Computed values

C3 Si5 [P-4m2]
functional: DFT (PBEsol)
lowest zone-centre optic mode frequency (negative when imaginary): 141.5 cm⁻¹

Al3 Ni2 Sc3 [Cmcm]
functional: DFT (PBE)
average volume per atom: 17.5 Å³ per atom

Ca2 Cu1 Fe1 O3 Se1 [P4/nmm]
functional: r2SCAN meta-GGA
magnetic moment: 0.00 μB per atom

Mo1 S6 W2 [Cm], 2D sheet, 2 layers thick
functional: PBE+D3(BJ)
cleaving energy: 0.57 J m⁻²

HfSiSe (hafnium silicon selenide) [P4/nmm]
functional: DFT (PBEsol)
mass density: 8.97 g/cc
Fermi-level density of states: 0.14 per eV per atom
observed: density = 8.65 g/cm³ (tetragonal, X-ray density)

Fe1 Mo1 O8 Ta2 [Imm2]
functional: r2SCAN+U
formation energy: -2.63 eV/atom

Au1 Be2 Hf2 [P4/mbm]
functional: r2SCAN meta-GGA
mass density: 12.62 g/cc
energy relative to competing phases: -69 meV/atom
atomisation energy per atom: 5.22 eV/atom
Fermi-level density of states: 0.38 per eV per atom

Se2 Sn1 Zn1, 2D sheet
functional: r2SCAN meta-GGA
⟨d_NN⟩: 2.526 Å
thickness d from the bottommost to the topmost atom: 3.283 Å
unit-cell parameter a: 3.938 Å
lattice parameter b: 10.40 Å
average Zn-site bond length (3 nearest neighbors): 2.489 Å

Cs1 F4 V1 [P4/mmm]
functional: r2SCAN+U+rVV10
largest local moment: 1.50 Bohr magnetons
μ_0M_s: 0.00 T
energy of the lowest non-ferromagnetic order relative to the ferromagnetic state: -21 meV per magnetic atom

Ir4 Se1 Te7 [P3m1]
functional: PBEsol with the coupling to phonons
γ: 30.31 mJ/(mol K²)

Na₃TaS₄ (sodium tetrathiotantalate) [P-42₁c]
functional: r2SCANh
average volume per atom: 23.1 Å³ per atom

Hf1 Li2 Na2 Te4 [C2/m]
functional: r2SCAN meta-GGA
mass density: 4.94 g/cc
energy relative to competing phases: 49 meV/atom
atomisation energy per atom: 3.39 eV/atom

Mg1 Si1 Th1 [I4/mmm]
functional: r2SCAN meta-GGA
formation energy: -0.54 eV/atom

Ba2ZrNb4O9 [P4/mmm]
functional: r2SCAN meta-GGA
mass density: 6.69 g/cc
energy relative to competing phases: 2 meV/atom
atomisation energy per atom: 6.77 eV/atom
Fermi-level density of states: 0.16 per eV per atom

rhombohedral perovskite lanthanum chromium oxide, transition: Néel
functional: r2SCAN+U fit to orders, Monte Carlo
Néel temperature from energy mapping: 185 K
observed: LaCrO3 (Pnma): Néel temperature = 295 K

P2 S7 Ti1 [Fdd2]
functional: r2SCAN meta-GGA
average volume per atom: 32.2 Å³ per atom

CdCl2-type manganese chloride
functional: r2SCAN+rVV10
formation energy: -1.67 eV/atom
observed: formation enthalpy = -481 kJ/mol (trigonal, 298 K)

rutile SnO2 [P42/mnm], at 12 GPa
functional: LAK
theoretical electronic band gap: 2.56 eV
observed: SnO2 (P42/mnm) at ambient pressure: band gap = 3.5 eV (approximate)

Co2 Cr1 O6 Sb1 [R3]
functional: r2SCAN+U
mass density: 6.01 g/cc
energy relative to competing phases: 26 meV/atom

Li2 Mn1 O3 [Immm]
functional: r2SCAN meta-GGA
mass density: 4.06 g/cc
energy relative to competing phases: 66 meV/atom
atomisation energy per atom: 4.67 eV/atom
observed: Li2 Mn1 O3 (monoclinic, C2/m): density = 3.9 g/cm³

Au1 F8 La1 Pb1 [I-4]
functional: r2SCAN meta-GGA
average volume per atom: 21.2 Å³ per atom

demicheleite-(I) (BiSI) [Pnma]
functional: rev-vdW-DF2
mass density: 6.61 g/cc
energy relative to competing phases: -17 meV/atom
observed: density = 6.87 g/cm³ (298 K, X-ray)

Nb1 P8 Pd1 [C2]
functional: r2SCAN meta-GGA
mass density: 4.22 g/cc
energy relative to competing phases: 139 meV/atom
atomisation energy per atom: 4.00 eV/atom
Fermi-level density of states: 0.44 per eV per atom

KBa3Ge4 [P2/m]
functional: r2SCAN meta-GGA
magnetic moment: 0.00 μB per atom

Al5 As2 P2 Sb1 [I-4m2], at the lattice parameters of Ga₅P₂As₂Sb
functional: DFT (PBE)
remark: doubtful
directional harmonic mean hole mass ⟨1/m_h*⟩⁻¹: 0.418 m₀

α-Ti [P63/mmc]
functional: AM05
average DOS within approximately ±0.2 eV of the Fermi level: 1.081 states/eV per atom
Fermi-surface average of v_F: 2.725 10⁵ m/s
direction-averaged Drude plasma frequency: 3.922 eV
intraband plasma frequency ω_p (E ∥ ab): 3.881 eV
c-axis unscreened plasma energy: 4.005 eV
ρ × λ (directional average): 11.40 10⁻¹⁶ Ω m²
observed: plasma energy = 2.52 eV (Drude fit by eye to infrared optical constants)

Ca2MnPCl3 [P3m1]
functional: r2SCAN meta-GGA
magnetic moment: 0.00 μB per atom

LaAuSn [P-6m2]
functional: r2SCAN meta-GGA
shear modulus of elasticity: 21 GPa
modulus of elasticity in tension: 56 GPa

Al2 Dy1 La5 [Amm2]
functional: r2SCAN meta-GGA
remark: 4f levels left out
theoretical electronic band gap: 0.00 eV

Nb4B7 [P-6m2]
functional: r2SCAN, for the best-conducting or the mean polarisation
lowest plasmon energy ħω_p (highest-conductivity or averaged polarization): 23.08 eV

Sb2 Sn2 Sr1 [P-3m1]
functional: DFT (PBEsol)
mass density: 5.825 g/cc
⟨d_NN⟩: 3.056 Å
unit-cell parameter a: 5.318 Å
c-axis length: 6.617 Å
average Sn-site bond length (4 nearest neighbors): 3.058 Å

Ba2 Hf1 Mo1 O6 [P4/mmm]
functional: HSE06 hybrid DFT
largest local moment: 1.08 Bohr magnetons
μ_0M_s: 0.00 T
energy of the lowest non-ferromagnetic order relative to the ferromagnetic state: -52 meV per magnetic atom